γ-vanadium dihydride [Fm-3m]; PET-OMat-S (machine-learned potential); cell volume per atom: 6.2 Å3/atom [observed: volume 6.49 Å³/atom (diffraction)]